[DFT (r2SCAN)] Ca₄O₁₉Ru₆ (No. 197): Ru quadrupolar coupling constant C_Q (absolute value) = 54.9 MHz, frequency of the uppermost Ru NQR line = 16.3 MHz
[DFT (r2SCAN)] Cu₅Sc₄Zr (No. 123): rigidity modulus = 42.6 GPa, modulus of elasticity in tension = 112 GPa, Poisson coefficient = 0.31, ρ_calc = 5.75 g/cm³, modulus of hydrostatic compression = 101 GPa, universal anisotropy index (5G_V/G_R + K_V/K_R − 6) = 0.11
[G₀W₀@r2SCAN] monoclinic GaTe, after r2SCAN+rVV10 structural relaxation: calculated E_g (direct) = 1.93 eV [observed: band gap = 1.66 eV (layered, 300 K)]
[DFT (r2SCAN)] WC-type NNb (No. 187), P = 7.5 GPa: lattice parameter a = 2.930 Å, cell parameter along the c axis = 2.859 Å, ρ_calc = 8.353 g/cm³, mean NN distance = 2.215 Å, shortest N–neighbor distance in the first coordination shell = 2.215 Å, largest N–ligand distance in the first coordination shell = 2.215 Å [observed: NNb (P-6m2) at ambient pressure: a = 2.94, c = 2.79 Å (diffraction); NNb (fcc, Fm-3m) at ambient pressure: density = 8.4 g/cm³ (298 K)]